Simulation summary

| crystal | space group | system | functional | remark | result | experimental value |
|---|---|---|---|---|---|---|
| Cs2ZrO3 | Cmcm | (110) surface | HSE06, as a correction to r2SCAN+rVV10 | - | surface HSE06 ionization potential 4.13 eV; EA (HSE06, most stable surface) -1.29 eV | - |
| BaLaZn2Sb2 | P-3m1 | - | DFT-PBEsol | - | compression modulus 52 GPa | - |
| LaCoZr₂N₄ | Cmcm | - | DFT-r2SCAN | - | principal EFG component Vzz at the La site -9.45 ×10²¹ V/m²; ηQ(La) 0.80; La quadrupolar coupling magnitude 47.1 MHz; frequency of the uppermost La NQR line 9.40 MHz; principal EFG component Vzz at the Co site 5.23 ×10²¹ V/m²; ηQ(Co) 0.32 | - |
| KAgThCl₆ | P-31c | - | DFT-HSE06 | - | theoretical smallest direct gap 5.32 eV; theoretical Eg^SOC 5.27 eV; theoretical minimum vertical band gap in the presence of SOC 5.29 eV | - |
| Sr2Ni3CuSb4 | P-4m2 | - | DFT-r2SCAN | - | mean atoms-in-molecules (AIM) charge on Sr 1.39 e; mean atoms-in-molecules (AIM) charge on Ni -0.36 e; mean atoms-in-molecules (AIM) charge on Cu -0.11 e; mean atoms-in-molecules (AIM) charge on Sb -0.40 e | - |
| La3Te2S | P-3m1 | - | DFT (LDA) | - | modulus of elasticity in shear 31 GPa; E-modulus 82 GPa | - |
| AlSc₂In₂N₅ | Imm2 | - | DFT-PBEsol | - | wavenumber of the lowest-lying optical phonon at the Brillouin zone centre (negative if imaginary) -135.6 cm⁻¹; mean clamped-ion dielectric constant 8.759; long-wavelength index of refraction (isotropic average) 2.959 | - |
| Mg₂RuO₄ | P4₁22 | - | DFT-r2SCAN | - | highest magnetic moment on any atom 1.22 μ_B; magnetic polarization J 0.00 T; energy gain of the FM state over the most stable alternative spin configuration -3 meV per magnetic atom | - |
| Ag2CdO4 | I41/a | - | DFT-r2SCAN | - | max. polar LO freq. 648 cm⁻¹ | - |
| W₂RhPt₂ | C2/m | - | DFT-r2SCAN | - | plasma frequency 5.44 eV; Fermi velocity vF (rms) 4.95 ×10⁵ m/s; bulk resistivity × electron mean free path 8.93 ×10⁻¹⁶ Ω m²; ωp,min 3.89 eV; Drude plasma energy (maximum over directions) 6.76 eV; product of resistivity and electron mean free path along the most favourable axis 5.79 ×10⁻¹⁶ Ω m² | - |
| YAu₂Zn₂ | I4/mmm | - | DFT-r2SCAN | metallic, and in good metals electrons carry most of the heat | Pugh ratio (K/G) 4.23; P-wave velocity VP 3.60 km s⁻¹; transverse sound velocity 1.53 km s⁻¹; average sound speed v_avg 1.72 km s⁻¹; Debye temperature 192 K; minimum phonon thermal conductivity 0.52 W/mK | - |
| SrCaCl₂F₂ | P4/nmm | - | DFT-r2SCAN | - | enthalpy of formation -3.55 eV per atom | - |
| Ni₂AuSn₄ | R-3m | - | DFT-r2SCAN | - | enthalpy of formation -0.18 eV per atom | - |
| largely disordered OsZr gate on a-HfO₂, with 2 interfacial O atoms per nm² | - | - | r2SCAN with HSE06 band edges | a learned potential made the glass; doubtful | p-type SBH 4.181 eV | - |
| zincblende SrO | - | - | HSE06+BSE | - | binding energy of the first direct exciton 0.692 eV; lowest bright exciton energy 3.864 eV; refractive index at 589 nm including excitonic effects 2.004 | SrO (rock-salt, Fm-3m): refractive index = 1.87 (at 589 nm) |
| SrPd₂Zn₃ | P6/mmm | - | DFT-r2SCAN | - | Pd quadrupolar coupling magnitude 19.0 MHz; frequency of the uppermost Pd NQR line 5.70 MHz; principal EFG component Vzz at the Zn site 7.15 ×10²¹ V/m²; ηQ(Zn) 0.51; Zn quadrupolar coupling magnitude 21.1 MHz; frequency of the uppermost Zn NQR line 6.04 MHz | - |
| K₂Tl₃InI₆ | C2/m | - | r2SCAN+rVV10 | - | K 3p orbital occupancy per atom 6.0; potassium 3p band centre (filled states only, valence band top at zero) -13.63 eV; Tl 6s orbital occupancy per atom 2.0; thallium 6s band centre (filled states only, valence band top at zero) -4.52 eV; Tl 6p orbital occupancy per atom 0.9; In 5s orbital occupancy per atom 1.9 | - |
| Lu₆MoSb₂ | P-62m | - | r2SCAN+rVV10 | - | volume per atom 25.5 Å^3/atom | volume = 25.83 Å³/atom (diffraction) |
| InGaB₂P₃Sb | Cm | - | DFT-r2SCAN | - | average distance from the P site to its first coordination shell 2.150 Å | - |
| cotunnite-type PbBr₂ | Pnma | - | r2SCAN+rVV10 | - | mean atoms-in-molecules (AIM) charge on Pb 1.24 e; mean atoms-in-molecules (AIM) charge on Br -0.62 e | - |
| monoclinic Nb₆C₅(11-1) deposited on cubic InP(110) | - | - | r2SCAN+rVV10 | - | smallest cross-interface atomic separation 2.49 Å; interfacial dipole energy -1.10 eV | - |
| Rb₂NaMgBr₅ | Cmc2₁ | - | r2SCAN+rVV10 | - | enthalpy of formation -1.81 eV per atom | - |
| In₂HfO₅ | Pnma | temperature: 300 K | DFT-r2SCAN | - | phonon frequency below which 50% of the heat is carried 48 cm⁻¹; phonon frequency below which 90% of the heat is carried 290 cm⁻¹ | - |
| ordered Mg₀.₂₅Cd₀.₇₅Te | I-42m | hole carriers | r2SCAN with spin–orbit coupling | - | 600 K Seebeck coefficient when doped to 1e+18 carriers per cubic centimeter 587 μV/K; 600 K Seebeck coefficient when doped to 1e+19 carriers per cubic centimeter 390 μV/K; 600 K Seebeck coefficient when doped to 1e+20 carriers per cubic centimeter 202 μV/K; 600 K Seebeck coefficient when doped to 1e+21 carriers per cubic centimeter 73 μV/K | - |